[r2SCAN with independent particles and G0W0's gap, at 589 nm] Mo2Sb3O9(BO3) (space group P1, triclinic), gap: G0W0, wavelength: 589, thickness: 500: n at 589 nm (for ħω < direct E_g) = 2.11, double refraction at 589 nm (if that is longer than the direct-gap wavelength) = 0.124
[PET-OMat-S (machine-learned potential)] 2H-ZnS, -3% [0001] uniaxial strain: atomic volume = 20 A^3/atom; vs experiment: unstrained ZnS (P63mc): volume = 19.81 Å³/atom (diffraction)
[HSE06] TaI2Cl2 (space group Immm): theoretical smallest direct gap = 2.01 eV
[r2SCAN] LaAuGe (space group P-6m2): G = 39 GPa, elastic modulus = 101 GPa
[r2SCAN] EuNi2Ga3 (space group Cmcm, orthorhombic): ΔE_f = -0.6 eV/atom
[G0W0 from r2SCAN, before the exciton] LiInMo3O8 (space group P3m1, trigonal): theoretical G₀W₀ quasiparticle gap (excitonic effects neglected) = 2.69 eV
[r2SCAN0] MgSiF6 (space group R-3): net spin moment = 0.0 μB per atom
[r2SCAN+rVV10] Sb4As2Te3 (space group P-3m1, trigonal): ρ = 6.40 g cm⁻³, E_hull (compound itself excluded from the hull) = 34 meV per atom, cohesive energy E_c = 2.80 eV/atom, density of states at the Fermi energy = 0.06 per eV per atom
[PBEsol against the same mixture] CaNi5Si3 (space group Cmcm, orthorhombic), compare: mixture: energy above the competing phase assemblage at the GGA-PBEsol level = -2 meV per atom
[r2SCAN+U] Fr2BeVF6 (space group Pmc2_1, orthorhombic): energy gain of the FM state over the most stable alternative spin configuration = -220.9 meV per magnetic atom
[rev-vdW-DF2] alpha-As2Te3 (space group C2/m): atomic volume = 29 A^3/atom; vs experiment: volume = 28.47 Å³/atom (diffraction)
[PBEsol] Ba2N (space group R-3m, rhombohedral): net spin moment = 0.0 μB per atom
[r2SCAN, for the best-conducting or the mean polarisation] LuPdGa2 (space group Cmcm): energy ħω_pl of the lowest plasma resonance (highest-conductivity or mean polarisation) = 14.42 eV
[PBE] Ca2Ge (space group I4/mmm, tetragonal), neutral interstitial Ge (Ge_i), +1.5% biaxial strain in the (001) plane, 24-atom supercell (remark: doubtful): cell spin magnetic moment = 0.345 μ_B, highest spin moment of any atom = 0.068 μ_B
[r2SCAN] Ti2PtH2 (space group I4/mmm, tetragonal): atomic volume = 10 A^3/atom
[HSE06] Tl2S (space group P31m, trigonal): theoretical smallest direct gap = 1.60 eV; vs experiment: Tl2S (R-3): band gap = 1.2 eV